Q: What does r²SCAN give for CsNaLiTaS₄ (I-4) (at 4 gigapascals) (remark: without LO-TO splitting)?
A: The highest-frequency Γ mode without LO–TO splitting is 451 cm-1.

Q: What does r²SCAN+rVV10 give for RbPtPaTe₃ (Cmcm)?
A: The calculated bandgap energy is 0.3 eV.

Q: What does r²SCAN give for Sr₃Au₃Zn₈ (Immm)?
A: The unscreened Drude plasma energy is 4.66 eV, the smallest principal Drude plasma energy ħω_p is 4.26 eV, the lowest plasmon energy is 10.22 eV, the −ε1/ε2 at 633 nm is 0.74, the percentage of solar radiation absorbed by an opaque slab is 29 % and the T_lum (film thickness 10 nm) is 29 %.

Q: What does r²SCAN+rVV10 shifted to the HSE06 gap give for Cs2Cu2Te3 (P-1)?
A: The calculated absorption onset energy minus bandgap is 0.29 eV, the energy at which direct absorption first reaches 10 per micrometre is 1.86 eV and the maximum theoretical PV efficiency for a 0.5-micrometer-thick absorber (direct absorption only) is 23.7 %.

Task: estimate the r²SCAN result for BaO₃ (Aea2).
Answer: convex hull distance ΔE_hull 103 meV per atom, crystal binding energy relative to isolated atoms 4.11 eV/atom and mass density 4.59 g/cm^3

Q: What does HSE06 give for TlErSe₂ (R-3m) (remark: 4f levels left out)?
A: The calculated bandgap energy is 1.6 eV.

Task: estimate the r²SCAN shifted to the HSE06 gap result for cubic antiperovskite Na₃OI.
Answer: energy at which direct absorption first reaches 10 per micrometre 4.95 eV, coefficient of direct absorption for 589 nm light 0.00 per μm and maximum theoretical PV efficiency for a 0.5-micrometer-thick absorber (direct absorption only) 1.2 %

Task: estimate the MACE-MPA-0 (machine-learned potential) result for Sr₃ZrTiRuO₉ (Amm2).
Answer: atomic volume 13 Å^3/atom

Q: What does r²SCAN+D3(BJ) give for C₅₀H₆₀N₄S₂ (P-1) (at 2 gigapascals)?
A: The lowest zone-center optical phonon frequency (negative if imaginary) is 37.59 cm-1.

Task: estimate the r²SCAN result for gadolinium scandate (Pnma).
Answer: stabilization energy of the best altermagnetic state over the best non-altermagnetic state -0.5 meV per magnetic atom

Task: estimate the r²SCAN result for SrRhRuO₆ (P312).
Answer: atomic volume 14 Å^3/atom

Q: What does r²SCAN+rVV10 give for the ML phosphorene/TaC(100) interface?
A: The unrelaxed work of adhesion is 1.12 J/m², the interlayer spacing at the contact is 2.87 Å, the contact work function is 3.66 eV and the ΔE_vac on adding the sheet is 0.552 eV.

Q: What does r²SCAN give for Sr₇Os₄O₁₉ (C2/m) (remark: may be too low, without LO-TO splitting)?
A: The highest phonon frequency ω_max is 786 cm-1.

Task: estimate the r²SCAN result for KZr₂Au₃Ga₃ (P-6m2).
Answer: mass density 8.74 g/cm^3, decomposition energy ΔEd (compound minus competing phases) 14 meV per atom, crystal binding energy relative to isolated atoms 3.99 eV/atom and DOS(EF) 0.54 per eV per atom

Q: What does r²SCAN give for niobium oxytrifluoride (P2₁2₁2₁) (remark: signs depend on the cell's orientation)?
A: The second-order non-linear optical coefficient d14 is -0.25 pm/V.

Q: What does HSE06 give for BiVSe2 (C2)?
A: The calculated bandgap energy is 0.0 eV.

Task: estimate the r²SCAN result for Pd₄PtCu₃ (Immm).
Answer: ε″ (interband, 0.5 eV) 121, ε″ (interband, 0.75 eV) 91, ε″ (interband, 1 eV) 55, ε″ (interband, 1.25 eV) 36, ε″ (interband, 1.5 eV) 28 and ε″ (interband, 2 eV) 18

Q: What does r²SCAN give for Ti₂ZnN (P6₃/mmc) ((0001) biaxial strain, ε = -1%)?
A: The lowest zone-center optical phonon frequency (negative if imaginary) is 85.20 cm-1.

Task: estimate the r²SCAN result for RbCu₄Se₃ (P4/mmm).
Answer: Cu 3d partial density of states at the Fermi level per eV per Cu atom 0.34 and Se 4p partial density of states at the Fermi level per eV per Se atom 0.53

Q: What does r²SCAN give for Mn5Co6Al (Cmmm)?
A: The bulk elastic modulus is 204 GPa.

Q: What does r²SCAN give for MnPd₄Sb (C2/m)?
A: The largest sphere-integrated spin magnetic moment is 4.18 μ_B.

Task: estimate the r²SCAN result for Ba₂MgF₆ (P-3m1).
Answer: basal-plane hole effective mass 6.3 m_e and hole effective mass along [001] 1.1 m_e

Q: What does BLYP give for zinc-blende indium phosphide (F-43m)?
A: The orientation-averaged shear modulus G is 29.9 GPa, the aggregate Young's modulus is 74.6 GPa, the Poisson's ratio of a randomly oriented polycrystal is 0.246, the single-crystal elastic constant C11 is 76.0 GPa, the single-crystal elastic constant C12 is 35.4 GPa and the single-crystal elastic constant C13 is 35.4 GPa.
As measured, it has a shear modulus of 34 GPa, a Young's modulus of 93.8 GPa (zincblende, isotropic polycrystal average), a Poisson's ratio of 0.36, a C11 of 101.1 GPa and a C12 of 56.1 GPa (zincblende, 300 K).

Q: What does r²SCAN+rVV10 shifted to the HSE06 gap give for C₁₅H₂₀O₃ (P-1)?
A: The long-wavelength limit of the optical refractive index n∞ is 1.70, the electronic part of the relative permittivity (εel) is 2.88, the index of refraction n for 589 nm light is 1.72, the Δn (long-wavelength limit) is 0.163, the optical anisotropy Δn (589 nm) is 0.184 and the Abbe value is 35.

Task: estimate the HSEsol result for Zn replacing Al (ZnAl) in Pt₃Al (P4/mbm) (x_Zn = 12.5%) (remark: doubtful: the k-mesh, or the interpolation on it, may be too coarse).
Answer: DOS near EF (about ±0.4 eV) 0.411 states/eV per atom

Task: estimate the r²SCAN+rVV10 with HSE06 band edges result for orthorhombic ScAlN₂(110) [wurtzite (10-10)]/cubic ZnTe(110).
Answer: valence band offset Ev(ScAlN₂) − Ev(ZnTe) -1.66 eV and conduction band offset Ec(ScAlN₂) − Ec(ZnTe) 0.51 eV

Task: estimate the HSE06+SOC result for SrGaSbO (P6₃mc).
Answer: intrinsic conductivity normalised by the relaxation time τ at 900 K 0.0012 ×10¹⁸ per Ω m s

Task: estimate the r²SCAN result for Cu₈GaGe₂ (Immm).
Answer: electric field gradient Vzz at Ga -5.06 ×10²¹ V/m², asymmetry parameter of the electric field gradient at Ga 0.48, modulus of the gallium nuclear quadrupole coupling e²Qq/h 20.9 MHz, frequency of the uppermost Ga NQR line 10.9 MHz, electric field gradient Vzz at Ge 5.07 ×10²¹ V/m² and asymmetry parameter of the electric field gradient at Ge 0.51

Q: What does r²SCAN give for Ti₃Nb₃Ge₄ (Amm2) (remark: metallic, and in good metals electrons carry most of the heat)?
A: The bulk modulus divided by modulus of rigidity is 1.73, the longitudinal speed of sound is 6.35 km/s, the shear-wave speed cs is 3.63 km/s, the Debye-averaged speed of sound is 4.03 km/s, the Debye temperature θD is 473 K and the κL,min is 1.2 W/(m K).

Q: What does PBEsol give for Ga₈SbP₇ (F-43m)?
A: The highest zone-center phonon frequency of the computed cell is 355.7 cm-1 and the GaP–GaSb mixing energy (F-43m endmembers as reference) is 38.72 meV per atom.

Q: What does HSE06+SOC give for CB electrons in osmium ditelluride (Pnnm)?
A: The maximum PF/τ at 300 K with a Seebeck coefficient of at least 100 μV/K in magnitude is 5.2 ×10¹⁰ W/(m K² s) and the maximum PF/τ at 600 K with a Seebeck coefficient of at least 100 μV/K in magnitude is 15 ×10¹⁰ W/(m K² s).

Q: What does r²SCAN+rVV10 give for Fm-3m Al(100) on Fm-3m BaO(100)?
A: The shortest interfacial contact distance is 1.86 Å and the interface dipole potential is 3.41 eV.